[PET-MAD-S 1.6 (machine-learned potential)] In2CaPo4 (space group I422): K0 = 25 GPa
[r2SCAN with HSE06 band edges] wurtzite-stannite ZnCu2GeS4 (space group Pmn2_1), Cr at the Zn position, growth conditions giving the lowest defect formation energy: formation energy in the +2 charge state with the Fermi level at the valence band maximum = 1.12 eV, formation energy in the +1 charge state with the Fermi level at the valence band maximum = 0.56 eV, formation energy in the 0 charge state with the Fermi level at the valence band maximum = 1.18 eV, formation energy in the -1 charge state with the Fermi level at the valence band maximum = 2.60 eV
[PBEsol] Cu3Mg2P (space group R-3m): elastic stiffness constant C33 = 198.3 GPa, elastic stiffness constant C44 = 50.64 GPa, isotropic Poisson ratio (VRH) = 0.265, longitudinal wave velocity of the polycrystalline aggregate = 5.806 km/s, transverse sound velocity vt of the polycrystalline aggregate = 3.284 km/s, Debye characteristic temperature from elastic data = 453.6 K
[r2SCAN] SnCsF3 (space group R3c): static dielectric constant κ = 6.3
[r2SCAN+rVV10] Pm-3m YAg(100) grown on Cmce LaOS(110): smallest cross-interface atomic separation = 2.17 Å, interface dipole = 1.47 eV
[r2SCAN] HfTi3N4 (space group C2/m), Zr substituting for Ti (site 2 of 3), 1 in 18: unit cell dimension a = 10.16 Å, b lattice parameter = 3.071 Å, cell parameter along the c axis = 10.62 Å, average distance from the dopant site to its 6 nearest neighbors = 2.213 Å, volume change per atom = 1.163 %
[r2SCAN] Co2B (space group I4/mcm), dilute Ti solute on Co's site (remark: with a chemical potential of 0.0 eV for the replaced atom): enthalpy of solution from the pure element = -0.71 eV
[r2SCAN with HSE06 band edges] AgScSe2 (space group P-3m1), Ag on Sc's site (remark: further charges may be stable): number of unpaired electrons (q = 0) = 2, number of unpaired electrons (q = -2) = 0.00
[r2SCAN + spin-orbit coupling] PbAg4Cl6 (space group Cm): valence-band spin splitting = 37 meV, conduction-band spin splitting Δc = 16 meV, conduction-band spin-splitting coefficient α = 0.34 eV Å
[r2SCAN+D3(BJ)-ATM] K2CaHfS4 (space group P2/m): calculated band gap = 1.63 eV
[r2SCAN] Bi4MnS7 (space group C2/m), (001) surface, ending in S over Bi, from the bulk band edges: valence band maximum below the vacuum level = 4.89 eV
[r2SCAN] Mo2AlLiO8 (space group P-1): atomic volume = 12.5 Å³/atom [observed: volume = 12.83 Å³/atom (diffraction)]
[r2SCAN] PtLa2LiO6 (space group P2_1/c): calculated band gap including spin-orbit coupling = 0.00 eV
[PBEsol] Ba2In5Ga3 (space group P-4m2): D(E) averaged from about 0.4 eV below to about 0.4 eV above EF = 0.302 states/eV per atom
[a learned potential] non-crystalline Si0.07As0.22Te0.71: mass per unit volume = 5.324 g/cc, atom density = 29.404 atoms/nm³, average coordination number = 2.562
[r2SCAN] InRaIO6 (space group P312): E_form = -1.49 eV/atom